DFT results

1. orthorhombic ScNi$_{2}$Al$_{2}$Si [Cmcm]: DFT-r2SCAN cell volume per atom 14 A^3/atom
2. orthorhombic BaCuSO [Pmmm]: r2SCAN+D3(BJ)-ATM cell volume per atom 20 A^3/atom
3. PdAu2Sn4 [R-3m], +1% uniaxial strain along [0001]: PET-MAD-S 1.6 (machine-learned potential) cell volume per atom 23 A^3/atom
4. Zr3Co2 [C2/m]: DFT-r2SCAN cell volume per atom 18 A^3/atom
5. cubic PbTiO$_{3}$: DFT-r2SCAN cell volume per atom 12 A^3/atom [lab value: PbTiO3 (P4mm): volume 12.62 Å³/atom (298 K, diffraction)]
6. Mn5SiO12 [C2/m]: r2SCAN+U cell volume per atom 9 A^3/atom
7. monoclinic (NF$_{3}$)(CF$_{4}$) [Cm]: r2SCAN+rVV10 cell volume per atom 13 A^3/atom
8. ordered AlTeCl₀.₅I₀.₅ [P1, No. 1]: HSE06+D3(BJ) cell volume per atom 32 A^3/atom
9. hexagonal GdCo$_{3}$Pt$_{2}$ [P6/mmm]: MACE-MPA-0 (machine-learned potential) cell volume per atom 16 A^3/atom
10. monoclinic Ba$_{3}$Ir$_{2}$Si$_{4}$ [C2/m]: DFT-r2SCAN cell volume per atom 25 A^3/atom
11. tetragonal CaCo$_{2}$Si$_{2}$ [I4/mmm]: rSCAN cell volume per atom 15 A^3/atom
12. FrCuThS3 [Cmcm]: r2SCAN+rVV10 cell volume per atom 28 A^3/atom